DFT results

formula  symmetry  case  functional  volume per atom [Å³ per atom]  experimental value
ScTiW4  F-43m  -  r²SCAN  17.7  -
Hf3ZrO  Pm-3m  -  LDA  17.2  -
Ca₂₃PbW₇PoO₄₈  #2  -  r²SCAN  13.0  -
Hf₂ZrRh  #123  -  r²SCAN  19.8  -
Co₂Ni₂Cu₃  #44  -0.5% uniaxial strain along [001]  EAM (force field)  11.3  -
SnTiO₃  #38  -  r²SCAN  12.7  -
Ca₆N₃ICl₂  #164  -  r²SCAN  20.2  -
PbZnTe₂  #166  at 0.5 GPa  SevenNet-0 (machine-learned potential)  29.1  -
K₃LaAc₂Te₆  #12  -  r²SCAN+rVV10  40.0  -
Bi₂TeI  #166  -  r²SCAN+rVV10  38.2  -
Sr2AsCl  R-3m  -  PET-OMat-S (machine-learned potential)  32.0  -
Mg2ScHg  I4/mmm  -  GGA-PBEsol  21.1  -
Ti₂ZnN  #63  -  r²SCAN  12.6  -
Cu2Se  C2/m  -  r²SCAN+rVV10  16.2  Cu2Se (F-43m): volume 16.60 Å³/atom (diffraction)
MgHgO₂  #166  -  SevenNet-0 (machine-learned potential)  13.9  -
Ba₂BiSb  #38  -  r²SCAN+rVV10  40.6  -
LiRh₂Be₂  #127  -  r²SCAN  10.8  -
WHf3S4Se4  Cc  -  PET-MAD-S 1.6 (machine-learned potential)  23.1  -
KLi2Au2As2  R-3m  -  r²SCAN  21.0  -
InGaP₂  #65  1 + 1 superlattice  GFN1-xTB (tight binding)  25.4  -
TeSeO₆  #148  -  r²SCAN  10.4  -
Ho4RuBr5  P42/nnm  -  r²SCAN+rVV10  28.2  -
C10H14CdN8O2  P-1  -  r²SCAN+rVV10  10.0  volume 11.07 Å³/atom (293 K, diffraction)
Cu₅Zn₇Ga  #44  -  r²SCAN  13.7  -
C₁₀H₁₀O₃  #2  -  r²SCAN+rVV10  8.8  volume 9.52 Å³/atom (100 K, diffraction)
LiSiSe₂  #2  -  r²SCAN  22.7  -
PbTe  #194  -  LDA  32.7  PbTe (Fm-3m): volume 29.18 Å³/atom (diffraction)
CdSc₂In  #12  -  SOGGA11  23.6  -
zinc blende InSb  #216  +2.4% uniaxial strain along [110]  HISS+SOC  34.7  unstrained InSb (F-43m): volume 33.98 Å³/atom (diffraction)
K₂SnSb₂  #72  -  r²SCAN+rVV10  39.4  -
C₆H₁₀Cl₄N₂Pt  #14  -  r²SCAN+rVV10  12.9  volume 13.30 Å³/atom (100 K, diffraction)
BaSrTiS₄  #11  -  r²SCAN+rVV10  26.7  -